Calculated properties

compound	space group	theory	remark	E_form [eV atom⁻¹]	measured
tetragonal CsBe4Bi3	P4/mmm, tetragonal	SevenNet-0 (machine-learned potential)	-	0.26	-
orthorhombic PbB4O7 (lead tetraborate)	Pmn21, orthorhombic	HSE06+D3	-	-2.37	formation enthalpy = -683 kcal/mol (polycrystal, 298 K, solution calorimetry)
monoclinic C2H7NO3S	P21/c, monoclinic	r²SCAN+rVV10	-	-0.65	-
tetragonal Ti8Sn	I4/mmm, tetragonal	r2SCAN	-	-0.11	-
orthorhombic KNbSe3	Amm2, orthorhombic	LDA	-	-0.80	-
tetragonal KMgAs	P4/nmm, tetragonal	r²SCAN+rVV10	-	-0.85	-
cubic TiFeRhSi	F-43m, cubic	r2SCAN	-	-0.71	-
ilmenite silver antimonate	-	LDA	doubtful: it relaxed to a cell whose proportions differ from the given one's by over 8%	-1.19	-
orthorhombic Tl2CaInCl5	Cmc21, orthorhombic	r²SCAN+rVV10	-	-1.64	-
tetragonal ScAu2	I4/mmm, tetragonal	HSE06	-	-0.85	formation enthalpy = -250.2 kJ/mol (high-temperature direct synthesis calorimetry)
tetragonal MnCd2	P4/mmm, tetragonal	r2SCAN	not the ground state	0.12	-
Ruddlesden-Popper barium orthostannate	-	r2SCAN	-	-2.61	-
trigonal Rb3Cu2NiCl9	P-3m1, trigonal	r²SCAN+U	-	-1.39	-
ZnAl5	P-1	MACE-MPA-0 (machine-learned potential)	doubtful	0.01	-
Yb8Ge3Sb5	I4/mmm	r²SCAN+rVV10	-	-1.08	-
triclinic Li4WO5	P-1, triclinic	r²SCAN+U	-	-2.37	-
rhombohedral Ta2Cr3Co	R-3m, rhombohedral	r2SCAN	doubtful: it includes the strain energy of another functional's geometry	0.04	-
Fr2NaMnAs2	Ibam	r²SCAN+rVV10	-	-0.57	-
monoclinic TbP3S6	P21/m, monoclinic	r²SCAN+rVV10	-	-0.61	-
monoclinic CH6N5NaO3	C2/c, monoclinic	r²SCAN+rVV10	-	-0.54	-
hexagonal Sr3BiN	P63/mmc, hexagonal	r²SCAN+rVV10	-	-1.09	-
monoclinic Mg3Ti2TaN6	C2/m, monoclinic	r2SCAN	-	-1.49	-
orthorhombic Y2Pd2Ge	Immm, orthorhombic	LDA	doubtful: it includes the strain energy of another functional's geometry	-0.91	-
RbScC2O6	R-3	RPA@r²SCAN	-	-2.25	-
cubic BaSnO3	Pm-3m	rVV10	-	-2.38	-
La2H2TeS	P-3m1	r2SCAN	-	-1.65	-
orthorhombic Sc5Ga2As	Amm2, orthorhombic	r2SCAN	-	-0.84	-
cubic MgMn4Sn	F-43m, cubic	AM05	doubtful: it includes the strain energy of another functional's geometry	0.17	-
monoclinic TiNbS3Se	Cm, monoclinic	HSE06	doubtful: it includes the strain energy of another functional's geometry	-1.22	-
tetragonal TiMnGa4	P4/mmm, tetragonal	r2SCAN	-	-0.22	-
triclinic RbInBr6	P1, triclinic	r²SCAN+rVV10	-	-0.99	-
triclinic HfZr3O8	P1, triclinic	r2SCAN	-	-3.74	-